According to DFT-HSE06, orthorhombic Ta₂Rh₃ in Fdd2, No. 43 has a calculated Eg of 0.0 eV.
At the DFT-PBEsol level, the (210) surface of tetragonal Nb₃Se₂S₄ in P4₂/n, No. 86 (remark: perhaps lowered by a distortion) shows a surface energy σ of 0.6 J/m2.
At the DFT-HSE06 level, Ga2SiS in I-42d shows a calculated min. direct gap of 2.26 eV and a calculated band gap including spin-orbit coupling of 2.10 eV.
According to PBEsol on HSE06 bands+SOC, tetragonal Al₂PAs in P4̄m2, No. 115 (+1.2% [001] uniaxial strain) has a 300 K electron mobility averaged over x, y and z of 644.7 cm²/Vs, an electron mobility μe in the loading direction at room temperature of 851.7 cm²/Vs, a direction-averaged hole drift mobility at room temperature of 199.9 cm²/Vs and an average μh normal to the stress axis at room temperature of 217.2 cm²/Vs.
According to r2SCAN+U, Mn3O4F2 in Cm has an average Bader charge of Mn of 1.96 e, an average Bader charge of O of -1.10 e and an average Bader charge of F of -0.75 e.
According to DFT-r2SCAN, 99Ru Mössbauer spectroscopy of hexagonal Nb₂Fe₃Ru in P6₃/mmc, No. 194 has a δIS (Ru, rel. to Ru metal) of 0.23 mm/s, a quadrupole coupling eQV_zz at the Ru site of 0.03 mm/s, an EFG tensor eigenvalue Vzz for Ru of 0.40 ×10²¹ V/m² and an EFG asymmetry parameter η at the Ru site of 0.00.
According to r2SCAN+rVV10, triclinic C₁₃H₈AgF₃N₂O₃S₂ in P1̄, No. 2 has an average atomic basin volume of fluorine from Bader analysis of 15.1 Å³.
At the DFT-HSE06 level, monoclinic Ca₂GaSbO₆ in P2₁/c, No. 14 shows a calculated Eg of 4.3 eV.
In experiments on unstrained YAlO3 (orthorhombic distorted perovskite (Pbnm), Pnma), the electronic permittivity is 3.625 (single crystal, along b, 300 K, spectroscopic ellipsometry). In experiments on unstrained YAlO3 (orthorhombic, Pnma), the refractive index is 1.938 (single crystal, at 589 nm, birefringent). According to DFT-PBEsol, YAP (YAlO₃) (+2.4% [100] uniaxial strain) has a lowest Γ-point phonon frequency excluding acoustic modes (imaginary reported as negative) of 129.4 cm^-1, a mean clamped-ion dielectric constant of 4.144 and a long-wavelength index of refraction (isotropic average) of 2.036.
According to r2SCAN+U, orthorhombic MgMn₂O₄ in Imma, No. 74 has an energy offset ΔE to the next same-spin valence band of 0.39 eV.
At the DFT-r2SCAN level, cubic Ti₃CuN in Pm3̄m, No. 221 shows a ΔEf of -0.9 eV/atom.
At the r2SCAN+rVV10 level, monoclinic Cs₃Rb₂Br₅ in C2/m, No. 12 shows a shortest Rb–Br bond length of 3.45 Å and a shortest Cs–Br bond length of 3.56 Å.
At the DFT-r2SCAN level, the (110) surface of SrPt2In3 in Cmcm (6.7 Å film) shows a calculated Eg of 0.0 eV.
According to r2SCAN+rVV10, triclinic C₁₈H₂₆CuN₄O₈S₂ in P1̄, No. 2 has an elastic constant C24 of 5.7 GPa, an elastic constant C25 of -0.9 GPa, an elastic constant C26 of 7.0 GPa, an elastic constant C34 of 1.3 GPa, an elastic constant C35 of -1.0 GPa and an elastic constant C36 of 0.7 GPa.
At the DFT (LDA) level, orthorhombic SnGe₅ in Imm2, No. 44 (+1.5% isotropic strain within the (010) plane) shows a mean atomic volume of 24 Å^3/atom.
According to DFT-PBEsol, LaPtAlO in P4/nmm has a volumetric mass density of 8.34 g/cc, a ΔE vs. competing phases of 182 meV/atom and a Fermi-level density of states of 0.29 per eV per atom.